DFT results

## CoPd2Al3 (P-3m1)
DFT-r2SCAN results
average linear thermal expansion coefficient at 300 K: 11.56 ppm/K
Grüneisen γ(300 K): 2.137
isobaric heat capacity Cp at T = 300 K: 141.54 J/(mol K)
absolute entropy at 298.15 K: 176.94 J/(mol K)

## wurtzite beryllium monoxide (BeO) (No. 186)
PET-OMAD-S (machine-learned potential) results
average linear thermal expansion coefficient at 300 K: 5.059 ppm/K
Grüneisen γ(300 K): 1.001
isobaric heat capacity Cp at T = 300 K: 26.46 J/(mol K)
absolute entropy at 298.15 K: 14.844 J/(mol K)
measured: linear thermal expansion coefficient 9 10⁻⁶/K (average value), Grüneisen parameter 1.27 (bromellite, 298 K), heat capacity 26.18 J/(mol K) (ceramic), standard entropy 3.38 cal/(mol K) (bromellite, 298 K)

## B1 magnesium monosulfide (MgS)
DFT-PBEsol results
average linear thermal expansion coefficient at 300 K: 14.97 ppm/K
Grüneisen γ(300 K): 1.650
isobaric heat capacity Cp at T = 300 K: 46.00 J/(mol K)
absolute entropy at 298.15 K: 50.54 J/(mol K)
measured: linear thermal expansion coefficient 14.6 10⁻⁶/K (cubic), heat capacity 45.6 J/(mol K) (298.15 K, evaluated compilation), standard entropy 50.3 J/(mol K) (cubic, 298 K)

## ordered Ta₀.₇₅Nb₀.₂₅As (No. 5)
DFT-PBEsol results
average linear thermal expansion coefficient at 300 K: 5.982 ppm/K
Grüneisen γ(300 K): 1.489
isobaric heat capacity Cp at T = 300 K: 46.50 J/(mol K)
absolute entropy at 298.15 K: 59.00 J/(mol K)

## ilmenite-type MgSnO3 (R-3)
DFT-r2SCAN results
average linear thermal expansion coefficient at 300 K: 7.132 ppm/K
Grüneisen γ(300 K): 1.255
isobaric heat capacity Cp at T = 300 K: 93.55 J/(mol K)
absolute entropy at 298.15 K: 79.85 J/(mol K)

## Ru₃Pt (No. 221)
DFT-PBEsol results
average linear thermal expansion coefficient at 300 K: 7.339 ppm/K
Grüneisen γ(300 K): 2.509
isobaric heat capacity Cp at T = 300 K: 98.76 J/(mol K)
absolute entropy at 298.15 K: 127.80 J/(mol K)

## rock-salt CsBr (Fm-3m)
DFT (LDA) results
average linear thermal expansion coefficient at 300 K: 26.58 ppm/K
Grüneisen γ(300 K): 1.408
isobaric heat capacity Cp at T = 300 K: 51.10 J/(mol K)
absolute entropy at 298.15 K: 112.10 J/(mol K)
measured: CsBr (CsCl structure, Pm-3m): heat capacity 51.8 J/(mol K) (300 K); CsBr (Pm-3m): linear thermal expansion coefficient 47.2 10⁻⁶/K (300 K), Grüneisen parameter 2 (283 K), standard entropy 113.1 J/(mol K) (298.15 K, evaluated compilation)

## Si2Te3S (C2)
DFT-r2SCAN results
average linear thermal expansion coefficient at 300 K: 10.37 ppm/K
Grüneisen γ(300 K): 0.481
isobaric heat capacity Cp at T = 300 K: 135.24 J/(mol K)
absolute entropy at 298.15 K: 213.48 J/(mol K)

## TiAlN₂ (No. 123)
DFT-PBEsol results
average linear thermal expansion coefficient at 300 K: 7.420 ppm/K
Grüneisen γ(300 K): 1.839
isobaric heat capacity Cp at T = 300 K: 71.92 J/(mol K)
absolute entropy at 298.15 K: 52.92 J/(mol K)

## RuIrGa₂ (No. 123)
PET-OMAD-S (machine-learned potential) results
average linear thermal expansion coefficient at 300 K: 10.64 ppm/K
Grüneisen γ(300 K): 2.367
isobaric heat capacity Cp at T = 300 K: 96.52 J/(mol K)
absolute entropy at 298.15 K: 133.24 J/(mol K)

## Y₃GaO₆ (No. 146)
DFT-r2SCAN results
average linear thermal expansion coefficient at 300 K: 6.362 ppm/K
Grüneisen γ(300 K): 1.119
isobaric heat capacity Cp at T = 300 K: 202.2 J/(mol K)
absolute entropy at 298.15 K: 201.7 J/(mol K)
measured: Y3GaO6 (Cmc21): linear thermal expansion coefficient 10.7 10⁻⁶/K (polycrystal, 69.98% dense, 295 to 1273 K, dilatometry)

## B2 RuAl (Pm-3m)
DFT-PBEsol results
average linear thermal expansion coefficient at 300 K: 7.841 ppm/K
Grüneisen γ(300 K): 1.825
isobaric heat capacity Cp at T = 300 K: 45.86 J/(mol K)
absolute entropy at 298.15 K: 50.84 J/(mol K)